Simulation summary

Formula & Space group & Case & Theory & Remark & Result & lab value \\
\hline
Ta$_{2}$CoRh & P4/mmm & - & r2SCAN meta-GGA & - & Ta–Co nearest-neighbor distance 2.66 Å; Ta–Rh nearest-neighbor distance 2.78 Å & - \\
V$_{3}$Rh$_{2}$Ir & Ima2 & - & r2SCAN meta-GGA & - & density of electronic states at ε$_{F}$ 0.51 per eV per atom & - \\
chromium tantalate & I4$_{1}$md & - & r2SCAN+U & - & incompressibility 233 GPa & CrTaO4 (alloy, P42/mnm): bulk modulus = 181 GPa \\
Ba2Zn2GePb & Amm2 & - & SevenNet-l3i5 (machine-learned potential) & - & average volume per atom 31 Å^3/atom & - \\
MnCrAsO6 & P42nm & - & r2SCAN+U & - & average electron effective mass 1.20 m0 & - \\
wolframite InTaO4 & P2/c & -0.5% uniaxial strain along [010] & DFT (PBEsol) & without LO-TO splitting & top zone-centre optical mode 803 cm-1 & unstrained InTaO4 (P2/c): highest zone-centre phonon = 829 cm⁻¹ (powder, Raman scattering) \\
La10Sn3P3 & P-62m & - & r2SCAN meta-GGA & - & electric field gradient V$_{zz}$ at Sn 5.96 ×10²¹ V/m²; (V$_{xx}$ − V$_{yy}$)/V$_{zz}$ at the Sn site 0.16; electric field gradient V$_{zz}$ at P 1.84 ×10²¹ V/m²; (V$_{xx}$ − V$_{yy}$)/V$_{zz}$ at the P site 0.94 & - \\
MgSn2O5 & Cmcm & Mg on Sn's site, in the growth that favours it most & r2SCAN with HSE06 band edges & further charges may be stable & formation energy at the VBM for charge state 0 2.71 eV; formation energy at the VBM for charge state -1 4.50 eV; formation energy at the VBM for charge state -2 6.70 eV & - \\